Within DFT-HSE06, Zn(H2PO2)2 [Pmma] is found to have a calculated band gap of 5.76 eV.
Within DFT-HSE06, a neutral H interstitial in Zr2PtGa2 [P4/mbm] (30-atom cell, from the pure elements) (remark: doubtful: it includes the strain energy of another functional's geometry) is found to have a defect formation energy of -0.35 eV.
Within DFT-r2SCAN, the (11-21) facet of SnIrHf [P-62m] (Ir-terminated, with Sn beneath and, on the other side, terminated by 2 Ir, with 2 Hf beneath) is found to have a mean surface energy of 1.38 J/m² and a mean tensile surface stress averaged over directions of 2.5 N/m.
Within DFT-r2SCAN, Fe8Si [I4/mmm] is found to have a unscreened plasma energy of free electrons of 5.18 eV, a least unscreened plasma energy over polarisations of 5.07 eV, a lowest plasmon of 18.96 eV, a plasmonic quality −ε1/ε2 at 633 nm of 0.22, a sunlight absorbed by an opaque piece of 36 % and a daylight through a 10 nm film of 24 %.
Sn2Ca6Sr3GeS12 [P3m1] was studied in DFT-HSE06, where its calculated least direct gap equals 1.40 eV.
Within r2SCAN+rVV10, Rb3Ca2I2Cl5 [I4/mmm] is found to have a nearest neighbours (Ca–Cl) of 2.67 Å, a nearest neighbours (Ca–I) of 3.08 Å and a nearest neighbours (Rb–Cl) of 3.59 Å.
Cu4Mo5O17 [P-1] was studied in HSE06 + SOC (remark: The electrons are so heavy that they may hop rather than move in bands, which the calculation assumes), where its undoped Seebeck coefficient (best conducting, 900 K) equals -175 μV/K, its undoped Seebeck coefficient (second, 900 K) equals -603 μV/K and its undoped Seebeck coefficient (third, 900 K) equals 318 μV/K.
NpEu6O12 [R-3] was studied in DFT-r2SCAN, where its effective density of valence states at 300 K equals 7.1e+20 per cm³, its distance to the next valence band of its spin equals 0.00 eV and its distance to the valence top of the other spin equals 1.16 eV.
Within WC, Hf3Ru3BP2 [P-62m] is found to have a density of states within about 0.2 eV of the Fermi level of 0.414 states/eV per atom.
IrLi8O6 [R-3] was studied in PBEsol+U, where its highest polar longitudinal frequency equals 734 cm-1.
Ga5AgSe4S4 [P-42m] was studied in DFT-r2SCAN (remark: signs depend on the cell's orientation), where its Pockels coefficient (r63) equals -2.93 pm/V and its Pockels coefficient (r41) equals -2.65 pm/V.
strontium metatantalate [Pbcn] was studied in DFT-HSE06, where its volume equals 13.5 Å³ per atom. When SrTa2O6 (Pnma) is measured, the volume is 13.12 Å³/atom (diffraction).
P4/mmm TiAlN2(001) [rock salt (100)] on F-43m ZnS(110) was studied in r2SCAN+rVV10 with HSE06 band edges (remark: this method failed a lab check: a barrier's change between two metals on one substrate), where its electron barrier equals 0.72 eV and its hole barrier equals 2.69 eV.
Co2ZrMg [Fm-3m] (+4.5% biaxial strain in the (110) plane, other dimensions held) was studied in DFT-r2SCAN, where its mean distance to the nearest neighbour equals 2.691 Å, its shortest distance from Co to its first shell of neighbours equals 2.690 Å and its longest distance from Co to its first shell of neighbours equals 2.772 Å.
Within DFT-r2SCAN, Zr5HfP6 [C2/m] is found to have an interband ε2 (0.5 eV) of 38, an interband ε2 (0.75 eV) of 17, an interband ε2 (1 eV) of 13, an interband ε2 (1.25 eV) of 10, an interband ε2 (1.5 eV) of 7.5 and an interband ε2 (2 eV) of 6.8.
Ga4Ni2Co [I4/mmm] was studied in DFT-r2SCAN, where its absorption of a small sphere in water (400 to 700 nm) equals 20 μm²/μm³ and its absorption of a small sphere in water (700 to 1350 nm) equals 8.2 μm²/μm³.
Within DFT-r2SCAN, the (010) facet of TiMnNdCaO6 [Pc] (remark: the crystal distorts in a learned potential; 4f levels left out) is found to have a surface semilocal electron affinity of 4.62 eV and a surface semilocal ionisation energy of 4.74 eV.
Bi2UO6 [P-3m1] was studied in DFT-HSE06, where its calculated band gap equals 3.26 eV.
Within r2SCAN+rVV10, AlTeS3 [P21/c] is found to have an elastic constant (C44) of 15.7 GPa, an elastic constant (C55) of 14.8 GPa, an elastic constant (C66) of 10.5 GPa, an elastic constant (C15) of -2.0 GPa, an elastic constant (C25) of 8.5 GPa and an elastic constant (C35) of -6.0 GPa.
Within HSE06@PBE, beta-SnSe [Cmcm] (+1% uniaxial strain along [001]) is found to have a calculated band gap of 0.50 eV. Measurements on unstrained SnSe (orthorhombic GeS type, Pnma) find a band gap of 0.9 eV.
NbY6O12 [R-3] was studied in r2SCAN and PBEsol, where its electronic permittivity equals 8.33, its ionic permittivity equals 14.4, its refractive index equals 2.89, its birefringence equals 0.432, its reflectance below the gap equals 0.236 and its electronic polarisability equals 43.6 Å³ per formula unit.
Within DFT-PBEsol, MoW2Ti2Ta [Amm2] is found to have a lowest optical phonon at the zone centre (negative if imaginary) of 113.2 cm⁻¹, an electron-phonon coupling constant λ of 0.714 and an electrons' mean free path at 300 K of 4.418 nm.
Cs3SbS3 [P213] (at 300 K) was studied in r2SCAN+rVV10, where its median free path (heat carriers) equals 9.2 nm, its median speed (heat carriers) equals 1.2 km/s and its median lifetime (heat carriers) equals 5.0 ps.
CuAu-ordered Ga2PAs [P-4m2] (+1% biaxial strain in the (001) plane) was studied in PET-OMat-S (machine-learned potential), where its energy relative to the unstrained cell equals 1.521 meV/atom and its mean in-plane stress, positive in tension equals 1.082 GPa.
Within DFT-r2SCAN, CsAlF4 [P-62m] is found to have a nearest neighbours (Al–F) of 1.75 Å and a nearest neighbours (Cs–F) of 3.12 Å.
SnSc6S4 [Cmcm] was studied in DFT-r2SCAN, where its elastic constant (C11) equals 127 GPa, its elastic constant (C12) equals 83.2 GPa, its elastic constant (C13) equals 67.5 GPa, its elastic constant (C22) equals 130 GPa, its elastic constant (C23) equals 65.7 GPa and its elastic constant (C33) equals 152 GPa.
Within DFT-r2SCAN, Ta2TiC3 [P-3m1] is found to have a density of 11.42 g/cm³, an energy above competing phases of 22 meV/atom, a cohesive energy of 8.07 eV/atom and a states at Fermi level of 0.29 per eV per atom.
Within r2SCAN+rVV10, AgLiI2 [P3m1] is found to have an energy above hull of 15 meV/atom, a cohesive energy of 2.73 eV/atom, a density of 4.59 g/cm³ and a formation energy with spin-orbit coupling of -0.787 eV/atom.
Within r2SCAN+rVV10, ordered BaTe0.5Se1.5 [Immm] is found to have a mean Bader charge (Ba) of 1.47 e, a mean Bader charge (Te) of 0.29 e and a mean Bader charge (Se) of -1.08 e.
Mg6Ba [Pnma] was studied in DFT-r2SCAN, where its states at the Fermi level equals 0.45 per eV per atom.
Conduction electrons in AuCu2SbS4 [I-42m] was studied in r2SCAN + SOC (remark: The undoped crystal's own electrons and holes change the coefficient by 10 μV/K or more up to 10²⁰ per cm³ at 300 K, up to 10²⁰ at 600 K and up to 10²¹ at 900 K, and the second set's often at heavier doping and lower temperature too. Those values, of which some even have their sign reversed, hang on the overlap, and on giving electrons and holes the same relaxation time. r2SCAN can close a real gap. HSE06 gives these bands a gap of 0.34 eV), where its highest power factor over relaxation time (300 K) equals 5.0 ×10¹⁰ W/(m K² s), its highest power factor over relaxation time (600 K) equals 12 ×10¹⁰ W/(m K² s) and its highest power factor over relaxation time (900 K) equals 17 ×10¹⁰ W/(m K² s).
Within DFT-HSE06, the (010) facet of NbHf3VC5 [Imm2] (6.7 Å film) is found to have a calculated band gap of 0.00 eV.